Calculated properties

When LiNb0.25Ta0.75O3 (alloy, R3c) is measured, the band gap is 4.18 eV (diffuse reflectance). With DD-r²SCANH with spin-orbit coupling, we obtain for Li4Ta3NbO12 [R3] a calculated band gap of 5.87 eV. Measurements on unstrained BN (zincblende, F-43m) find a band gap of 6.4 eV (300 K). Calculations on c-boron nitride (shear strain of +1.5% between the [110] and [001] directions) with sX-LDA yield a calculated band gap of 5.49 eV. Calculations on spinel MgRh2O4 with HSE06 hybrid DFT yield a calculated band gap of 3.12 eV. Calculations on Tl2TbBiSe4 [P2/m] with HSE06 hybrid DFT (remark: 4f levels left out) yield a calculated band gap of 0.90 eV. With r2SCAN meta-GGA, we obtain for PbCdUO6 [Pmma] a calculated band gap of 0.53 eV. Calculations on the (010) surface of Sr2GdO4 [Pbam] (10.0 Å film) with HSE06 hybrid DFT (remark: doubtful) yield a calculated band gap of 0.58 eV. Calculations on Cs3PaU2Te6 [C2/m] with r²SCAN+rVV10 yield a calculated band gap of 0.00 eV. Calculations on CuPtCo2O4 [P2/c] (under 2 GPa pressure) with r2SCAN meta-GGA yield a calculated band gap of 0.00 eV. With r²SCAN+rVV10, we obtain for WMo2Te4Se2 [P3m1] a calculated band gap of 0.28 eV. With r2SCAN meta-GGA, we obtain for MoNi5 [P4/mmm] a calculated band gap of 0.00 eV. Calculations on MnC4H4O4·4H2O [P-1] with HSE06 hybrid DFT yield a calculated band gap of 5.34 eV. With HSE06 hybrid DFT, we obtain for potassium stannate [Pnma] a calculated band gap of 3.94 eV. Calculations on Ta5C2Ge2Sn [R3m] with HSE06 hybrid DFT yield a calculated band gap of 0.00 eV. Calculations on Cs2RbGaF6 [C2/m] with HSE06 hybrid DFT yield a calculated band gap of 8.55 eV. With HSE06 hybrid DFT, we obtain for SnGeO4 [Cmmm] (1 + 1 superlattice) (remark: doubtful: two programs disagree under PBEsol) a calculated band gap of 3.06 eV. As measured, Sb2Se3 (phase not stated) has a band gap of 1.2 eV (direct, approximate value). Calculations on antimony selenide [P21/m] with HSE06 hybrid DFT yield a calculated band gap of 0.67 eV. With HSE06 hybrid DFT, we obtain for PbSnSe2 [Pmmn] a calculated band gap of 0.18 eV. Calculations on VAl2Fe [Cmme] with DFT (PBEsol) yield a calculated band gap of 0.00 eV. With DFT (PBEsol), we obtain for SrCaZr2N4 [P4mm] (with the lattice vectors of SrCaTi2N4) a calculated band gap of 0.98 eV. With HSE06 hybrid DFT, we obtain for Gd3Am2O10 [C2/m] a calculated band gap of 0.00 eV. Calculations on enargite-type copper thiophosphate with r²SCAN0 yield a calculated band gap of 3.41 eV. Calculations on Mg3HgSe4 [Pmn21] with HSE06 hybrid DFT yield a calculated band gap of 2.57 eV. With SG4, we obtain for a (110)-oriented film of Sc2Au3Ag (ca. 12 Å thick, outermost silver exchanged for zinc) a calculated band gap of 0.00 eV. Calculations on BaZrAs2 [P63/mmc] with HSE06 hybrid DFT yield a calculated band gap of 0.00 eV.